First-principles data

compound; symmetry; system; theory; remark; result; measured
MgAu2O4; I41/a; -; r²SCAN shifted to the HSE06 gap; -; "refractive index at 589 nm (across c) 2.60; refractive index at 589 nm (along c) 2.79"; -
YScO3(100) on a cubic ZnS(110) substrate; -; -; r²SCAN+rVV10; -; "work of separation 1.22 J/m²; shortest distance across 1.99 Å; interface dipole -1.16 eV"; -
LuCuO2; R-3m; -; HSE06+BSE; doubtful; "binding energy of the lowest direct exciton 0.942 eV; energy of the lowest bright exciton 3.695 eV; refractive index at 589 nm with excitons 2.326"; -
CuP2O6; C2/c; neutral missing P atom (v_P), 8f site at (0.19, 0.01, 0.2), P-rich conditions; r2SCAN; -; "unrelaxed formation energy 14.50 eV; change of net moment 3 μB"; -
chalcopyrite ZnSnP2; -; -; PBEsol+D3(BJ); -; calculated band gap 0.8 eV; band gap 1.45 eV (298 K)
C16H8Br2O4; C2/c; -; r²SCAN+rVV10; -; "field gradient Vzz (Br) 77.9 ×10²¹ V/m²; field gradient's asymmetry (Br) 0.07; quadrupole coupling size (Br) 582 MHz; highest NQR line (Br) 291 MHz"; -
Ba2Co(SeO3)2Cl2; Pnnm; at 300 K; r²SCAN+U; -; "lattice thermal conductivity (a) 1.4 W/(m K); lattice thermal conductivity (b) 0.88 W/(m K); lattice thermal conductivity (c) 1.8 W/(m K)"; -
Hf3TaOs2N(110) surface; Fd-3m; -; r2SCAN; -; surface energy 2.8 J/m²; -
LaY2Co2; C2/c; -; r2SCAN; -; "largest spin moment within a sphere 1.13 μB; mean spin splitting in the top 1 eV of filled states 0.083 eV; mean spin splitting in the bottom 1 eV of empty states 0.078 eV; largest spin polarisation of a current 36 %; best other order less best altermagnet 1.4 meV per magnetic atom"; -
CsZnBr3; C2/m; -; r²SCAN+rVV10; -; "elastic constant (C44) 7.5 GPa; elastic constant (C55) 7.3 GPa; elastic constant (C66) 9.6 GPa; elastic constant (C15) 0.8 GPa; elastic constant (C25) 0.3 GPa; elastic constant (C35) 0.6 GPa"; -
ordered Zr0.75Ti0.25Si; Pm; -; r2SCAN; -; formation energy -0.9 eV per atom; -
Mg3NiIn3Ge2; P-62m; -; r2SCAN; -; "field gradient Vzz (Ge) -3.99 ×10²¹ V/m²; field gradient's asymmetry (Ge) 0.00; quadrupole coupling size (Ge) 18.9 MHz; highest NQR line (Ge) 3.15 MHz"; -
A-type Eu2O3; P-3m1; -; PBEsol+U; -; "strongest infrared line 216 cm-1; strongest infrared line's intensity 1708 km/mol; total infrared intensity 4283 km/mol; highest polar longitudinal frequency 587 cm-1"; -
La6Au2Zn; Immm; -; r2SCAN; -; volume 31 Å³ per atom; -
GeAsS; Pnna; 300 K; r²SCAN+rVV10; -; "frequency below which heat is carried (50%) 37 cm-1; frequency below which heat is carried (90%) 87 cm-1"; -
PdPt2Zn; P21/m; -; r2SCAN; -; "electrons per atom (filled shells, Pd 4d) 9.4; band centre from the Fermi level (filled shells, Pd 4d) -2.79 eV; electrons per atom (filled shells, Pt 5d) 9.1; band centre from the Fermi level (filled shells, Pt 5d) -3.04 eV; electrons per atom (filled shells, Zn 3d) 10; band centre from the Fermi level (filled shells, Zn 3d) -7.06 eV"; -
Ta2Mn3Co; P63/mmc; -; r2SCAN; -; volume 14 Å³ per atom; -
SrNbO3; P4/mbm; -; r2SCAN; -; "mean Bader basin volume (Sr) 16.3 Å³; mean Bader basin volume (Nb) 9.8 Å³; mean Bader basin volume (O) 13.1 Å³"; -
TlSnF7; P21/c; -; HSE06; -; calculated band gap 4.2 eV; -
C16H11AgF2N3O2P; P-1; -; r²SCAN+rVV10; -; "elastic constant (C44) 8.4 GPa; elastic constant (C55) 25.7 GPa; elastic constant (C66) 4.8 GPa; elastic constant (C14) -4.0 GPa; elastic constant (C15) -8.1 GPa; elastic constant (C16) 1.5 GPa"; -
LiNb3O8; P1; neutral missing O atom (v_O) (site 4 of 8), 36-atom supercell; GAM; -; "calculated widest gap near the Fermi level 2.495 eV; calculated gap between filled and empty levels 0.044 eV"; undoped LiNb3O8 (P21/c): band gap 3.89 eV (powder, optical absorption edge)
monoclinic LaTaO4; -; Ta-site Mo (Mo_Ta), 1-in-4 replacement; r2SCAN; -; substitution energy 4.0 eV; -
Cs2PdF6; P-3m1; at 20 GPa; PBEsol; -; volume 13 Å³ per atom; Cs2PdF6 (Fm-3m) at ambient pressure: volume 20.25 Å³/atom (diffraction)
Zr2GaN; P63/mmc; -; linear response in r²SCAN; -; electron-phonon coupling λ 0.47; -